Calculations on Sr6ZnGa (I4/mmm) with r2SCAN meta-GGA yield a principal component of the electric field gradient at the zinc site of -1.45 ×10²¹ V/m², a ηQ(Zn) of 0.00, a magnitude of e²qQ/h at the Zn site of 4.29 MHz, a max. NQR freq. (Zn) of 1.29 MHz, a principal component of the electric field gradient at the gallium site of 0.94 ×10²¹ V/m² and a ηQ(Ga) of 0.00.
Calculations on tetragonal IrCuCdGa (I-4m2) with r2SCAN meta-GGA yield an E_form of -0.04 eV per atom.
With r2SCAN meta-GGA, we obtain for Ca2AgGe2 (P4/mbm) a principal component of the electric field gradient at the calcium site of 2.36 ×10²¹ V/m², a ηQ(Ca) of 0.04, a magnitude of e²qQ/h at the Ca site of 2.33 MHz, a max. NQR freq. (Ca) of 0.499 MHz, a principal component of the electric field gradient at the silver site of 12.9 ×10²¹ V/m² and a ηQ(Ag) of 0.00.
With r2SCAN meta-GGA, we obtain for Sr2IrCuC (P4/mmm) a c-axis resistivity–mean free path product of 8.155 10⁻¹⁶ Ω m².
With r²SCAN+rVV10, we obtain for CdAl4As4Se (R3m) an E_form of -0.62 eV per atom.
Calculations on monoclinic C10H10Cl4N2Pt (C2/m) (at 3 GPa) with r²SCAN+D3(BJ) yield a mean atomic volume of 10.3 Å3/atom. When C10H10Cl4N2Pt (C2/m) at ambient pressure is measured, the volume is 11.74 Å³/atom (173 K, diffraction).
Calculations on bct Sn (I4/mmm) with r2SCAN meta-GGA yield an elastic shear modulus of 11.2 GPa, a Young's modulus E of 31.2 GPa, a Poisson's ratio ν of 0.40, a mass density of 7.24 g/cm³, a K of 48.7 GPa and a universal anisotropic index of 2.1. In the lab, it shows a bulk modulus of 56.65 GPa (body-centered tetragonal, high-pressure phase, extrapolated to zero pressure, diamond anvil XRD). In the lab, Sn (I41/amd) shows a shear modulus of 19 GPa (single crystal), a Young's modulus of 49.9 GPa (cast) and a Poisson's ratio of 0.34 (polycrystal, rolled). In the lab, Sn (white tin (β, body-centred tetragonal), I41/amd) shows a density of 7.3 g/cm³.
With r2SCAN meta-GGA, we obtain for Pd2Al (Pnma) an absorption cross section per unit volume of a small sphere in water from 400 to 700 nm of 21 μm²/μm³ and an absorption cross section per unit volume of a small sphere in water from 700 to 1350 nm of 4.6 μm²/μm³.
Calculations on Y on Ca's site in CaLaGa3S7 (P21) with r²SCAN with HSE06 band edges yield a FWHM at 300 K of the luminescence from hole capture by a centre of charge -1 of 0.57 eV.
With r2SCAN meta-GGA, we obtain for tetragonal Zr2VNi (P4/mmm) a plasma frequency ωp of 3.08 eV, an rms band velocity at the Fermi level of 2.36 ×10⁵ m/s, a bulk resistivity × electron mean free path of 14.4 ×10⁻¹⁶ Ω m², a minimum unscreened plasma frequency of 2.76 eV, a maximum plasma energy ħω_p of 3.23 eV and a best-axis ρλ of 13.2 ×10⁻¹⁶ Ω m².
With Slack's formula on r²SCAN's elastic constants, we obtain for orthorhombic LiGaS2 a phonon thermal conductivity at T = 300 K (Slack model) of 2.5 W/m-K. Experiment gives it a thermal conductivity of 10.06 W/(m K) (along c, 296.6 K, laser flash).
With HSE06 hybrid DFT, we obtain for tetragonal Ir5Sn2 (P4/mmm) a DOS within ~0.2 eV of EF of 0.654 states/eV per atom, a modulus of rigidity (Hill average) of 80.40 GPa, an E_Hill of 213.7 GPa, an elastic stiffness c11 of 306.8 GPa, an elastic stiffness c12 of 159.3 GPa and an elastic stiffness c13 of 181.4 GPa.
With r²SCAN+rVV10, we obtain for a chromium aluminum carbide (0001) (P6_3/mmc)/tantalum nitride (10-10) (P-6m2) stack a work of separation per unit area of 4.02 J/m², a shortest film–substrate distance of 1.91 Å and a V_CPD of -0.78 eV.
With r²SCAN+SOC, we obtain for orthorhombic Cs4Cu3Ag (Pmm2) (remark: doubtful: it includes the strain energy of another functional's geometry) an E_form of 0.28 eV per atom.
Calculations on NbFe4Sn (F-43m) with r2SCAN meta-GGA yield a plasma frequency ωp of 1.53 eV, an rms band velocity at the Fermi level of 2.54 ×10⁵ m/s, a bulk resistivity × electron mean free path of 63.5 ×10⁻¹⁶ Ω m² and a transport spin polarisation of 26 %.
With r²SCAN+rVV10, we obtain for triclinic Rb4SnSiSe6 (P1) an effective mass of electrons at an angle of 4° to the crystallographic c axis of 0.94 m_e, an electron eff. mass (20° off the (100) normal) of 1.3 m_e and an electron effective mass perpendicular to the ac plane of 3.6 m_e.